La2CaNi2 [Cmmm, #65]; DFT (PBEsol); E_form -0.23 eV atom⁻¹
LuFe2ScO6 [P3, #143]; HSE06 hybrid DFT; calculated smallest valence-to-conduction band separation at the same k-point 3.05 eV; vs measured: Lu0.5Sc0.5FeO3 (alloy, hexagonal, P63cm): band gap 1.75 eV (300 K, UV-Vis absorption)
Sr3Mn2ScO9 [P-3m1, #164]; r2SCAN+U; saturation magnetization 0.46 T; P(EF) -100 %
SnS [P2_1/m, #11], tellurium incorporated on the sulfur sublattice, 1 of 16 replaced; r2SCAN+rVV10; unit-cell parameter a 4.324 Å; b-axis length 4.034 Å; c lattice constant 6.009 Å; average distance from the dopant site to its 3 nearest neighbors 2.980 Å; ΔV/V (per-atom volumes) 2.634 %
Mg2MnPt3 [Cmmm, #65]; r2SCAN meta-GGA; Mn 3d orbital occupancy per atom 5.5; Mn 3d-band center vs. EF (occupied states) -3.28 eV; Pt 5d orbital occupancy per atom 9.3; Pt 5d-band center vs. EF (occupied states) -3.42 eV
Rb2Mg2AsBi [P4mm, #99]; TASK; hole effective mass (harmonic mean over directions) 0.595 m_e
scheelite-type PrAsO4; r2SCAN meta-GGA (remark: 4f levels left out); pressure coefficient of the band gap dE_g/dP 41.3 meV/GPa; calculated ∂Eg/∂(ln V) -5.98 eV; calculated direct band gap deformation potential ∂Eg,dir/∂ln V -5.98 eV; B 145 GPa
Ti5MnFe4 [P4/mmm, #123]; r2SCAN meta-GGA; free-carrier plasma frequency 3.77 eV; rms Fermi velocity ⟨v_F²⟩^(1/2) 4.58 ×10⁵ m/s; product of resistivity and mean free path 18.0 ×10⁻¹⁶ Ω m²; smallest intraband plasma frequency 3.21 eV; ħω_p (max) 4.02 eV; ρλ product along the best axis 15.5 ×10⁻¹⁶ Ω m²
XeC2O4F2 [C2/m, #12], at a pressure of 6 GPa; SCAN+rVV10; electron effective mass 1.76 m_e
Sc5SbBi4 [Immm, #71], neutral scandium vacancy (site 2 of 3), simulation box of 30 atoms; DFT-LDA; density of electronic states g(E) within roughly 0.4 eV on either side of the Fermi level 0.376 states/eV per atom
MnFeGaO4 [Imma]; Boltzmann equation in the hybrid HSE06; off-diagonal share of the lattice thermal conductivity at 300 K in an HSE06 BTE calculation 3.25 %; mean relative phonon linewidth at 300 K (HSE06) 2.4 %
Sr2CaRh [Cmcm, #63]; r2SCAN+rVV10; incompressibility 23 GPa
LaCuSi2 [Cmcm, #63]; r2SCAN meta-GGA; width of the energy range where the principal components of Re ε differ in sign 0.00 eV; average interband ε₂ between 800 and 2500 nm 37
Ag2In2TeSe3 [C2], F on Se's site, site 4c at 0.25 0.27 0.74, in the growth that favours it most; r2SCAN+rVV10 with HSE06 band edges; defect formation energy of the +1 charge state for EF at the valence band edge 0.66 eV; defect formation energy of the 0 charge state for EF at the valence band edge 1.57 eV; defect formation energy of the -1 charge state for EF at the valence band edge 2.68 eV
Cd4Al [Immm, #71], using the Mg4Al cell parameters; SCAN; density of electronic states g(E) within roughly 0.2 eV on either side of the Fermi level 0.339 states/eV per atom
Ag2Al2SeS3 [C2], Pd on Al's site; r2SCAN, against HSE06's band edges; donor transition level below the conduction band minimum 2.28 eV; acceptor energy level EA measured from the top of the valence band 1.37 eV; ionisation energy of the defect's deepest level with respect to the closer band edge 1.37 eV